Al$_2$TaTi (P4/mmm) by r2SCAN -> second-order elastic constant C$_{13}$ 94.92 GPa, second-order elastic constant C$_{33}$ 218.2 GPa, second-order elastic constant C$_{44}$ 127.1 GPa, intraband plasma frequency ω$_p$ (isotropic average) 5.235 eV, Drude plasma frequency for light polarized in the basal plane 5.272 eV, intraband plasma energy for polarisation parallel to the c axis 5.162 eV
Rb$_4$OBr$_2$ (I4/mmm) by r2SCAN+rVV10 -> density ρ 3.47 g/cc, ΔE vs. competing phases 17 meV atom⁻¹, cohesive energy (E$_{coh}$) 2.92 eV/atom
BeSO$_4$ (I$\bar{4}$), +1.2% biaxial strain in the (001) plane by LDA (remark: doubtful) -> hole conductivity effective mass (directional harmonic mean) 3.921 m₀
Be (P6$_3$/mmc), +1.5% biaxial strain in the (10-10) plane, other dimensions held by PBEsol -> electrical resistivity at 300 K 4 μΩ·cm; vs measured: unstrained Be (P63/mmc): resistivity = 4.2 μΩ cm (293 K)
LiCuNbO4 (C2/c) by r2SCAN -> density ρ 4.74 g/cc, ΔE vs. competing phases 79 meV atom⁻¹, cohesive energy (E$_{coh}$) 5.46 eV/atom
MgB$_2$O$_4$ (P2$_1$/c) by PBE0 -> V/N 9 Å^3/atom
Tl$_2$GeI$_4$ (P2$_1$2$_1$2) by HSE06 with spin-orbit coupling -> computed electronic band gap 2.5 eV
CuAu-ordered InCuS$_2$ (P$\bar{4}$m2) by r2SCAN -> formation enthalpy -0.6 eV/atom; vs measured: InCuS2 (I-42d): formation enthalpy = -221.7 kJ/mol
Ni$_4$TeSe$_3$ (Pmm2) by r2SCAN -> computed electronic band gap 0.0 eV
rock-salt CdTe by revTPSS -> average DOS within approximately ±0.2 eV of the Fermi level 0.387 states/eV per atom, average Fermi velocity 5.446 10⁵ m/s
LaSbAs (C2/m) by r2SCAN+rVV10 -> density ρ 6.88 g/cc, ΔE vs. competing phases 44 meV atom⁻¹, cohesive energy (E$_{coh}$) 4.54 eV/atom, density of states at the Fermi energy 0.30 per eV per atom
EuCaP$_2$ (P$\bar{6}$2m) by r2SCAN+rVV10 -> formation enthalpy -1.3 eV/atom
TlAg$_3$Cs$_2$P$_2$ (R3m) by r2SCAN+rVV10 -> K$_0$ 30 GPa
Au$_2$Y (I4/mmm) by LDA -> minimum optical phonon frequency ω$_{min}$ at the Γ point (imaginary modes negative) 84.68 cm-1
TiCuSi2 (P4/nmm) by r2SCAN -> magnetic moment 0.0 μB per atom
GeAs$_2$Te$_4$ (R$\bar{3}$m) by PBE -> density ρ 5.98 g/cc, ΔE vs. competing phases 13 meV atom⁻¹, cohesive energy (E$_{coh}$) 2.79 eV/atom; vs measured: density = 6.26 g/cm³ (trigonal, X-ray density)
ilmenite-type MgGeO$_3$, at 4 GPa by PET-OMAD-S (machine-learned potential) -> G$_{VRH}$ 100.3 GPa, VRH-averaged elastic modulus E 256.1 GPa, second-order elastic constant C$_{11}$ 370.8 GPa, second-order elastic constant C$_{12}$ 148.4 GPa, second-order elastic constant C$_{13}$ 105.0 GPa, second-order elastic constant C$_{33}$ 289.8 GPa
Zn$_4$NaAs$_3$ (R$\bar{3}$m) by r2SCAN -> density ρ 5.23 g/cc, ΔE vs. competing phases -16 meV atom⁻¹, cohesive energy (E$_{coh}$) 2.30 eV/atom
LaBaNaCl$_6$ (P3) by a learned potential, quasi-harmonic to first order, on a structure that the potential relaxed and DFT didn't -> average linear thermal expansion coefficient at room temperature (machine-learning potential) 22.7 ppm/°C, mean Grüneisen constant at room temperature using a machine-learned force field 1.66, thermal pressure coefficient at room temperature from a machine-learning potential 2.58 MPa/K, MLIP-predicted coefficient of thermal expansion α$_a$ at room temperature 26.0 ppm/°C, α$_b$ (300 K, MLIP) 26.0 ppm/°C, axial thermal expansivity (1/c)(dc/dT) at room temperature from an ML potential 16.0 ppm/°C
Hf$_2$Pb$_2$N$_3$F$_3$ (Pmmm) by PBE -> maximum first-shell bond length around hafnium 2.320 Å
Ca2YbTl2H2 (I4/mmm) by r2SCAN -> formation enthalpy -0.6 eV/atom
ScSiB$_3$O$_8$ (P2$_1$2$_1$2$_1$) by r2SCAN -> magnetic moment 0.0 μB per atom
Ti$_7$HfSi$_8$ (Cm) by LDA -> average DOS within approximately ±0.4 eV of the Fermi level 0.382 states/eV per atom
VNb$_3$N$_4$ (P$\bar{6}$m2) by AM05 -> formation enthalpy -1.2 eV/atom
WLiF$_4$ (P2/c) by r2SCAN+U -> density ρ 6.31 g/cc
UCs$_4$O$_5$ (I4) by PBEsol -> formation enthalpy -2.2 eV/atom
CsVSe2 (P-1) by r2SCAN+rVV10 -> largest atom-resolved magnetic moment 1.49 μB, saturation magnetization 0.00 T, ferromagnetic stabilization energy relative to the lowest competing magnetic order -34 meV per magnetic atom
Ga$_3$Ni$_2$ (P$\bar{3}$m1) by r2SCAN -> ρλ product along [001] 18.20 10⁻¹⁶ Ω m²
Mn2Se2S (Fddd) by r2SCAN -> V/N 20 Å^3/atom
(NO)(SO3Cl) (P21/c) by r2SCAN+D4 -> density ρ 2.20 g/cc, ΔE vs. competing phases 35 meV atom⁻¹
Eu$_3$CaSb$_3$Te (Pm$\bar{3}$m) by r2SCAN -> formation enthalpy -1.2 eV/atom
HgSrO$_2$ (R$\bar{3}$m) by r2SCAN+rVV10 -> density ρ 6.69 g/cc, ΔE vs. competing phases -131 meV atom⁻¹, cohesive energy (E$_{coh}$) 3.97 eV/atom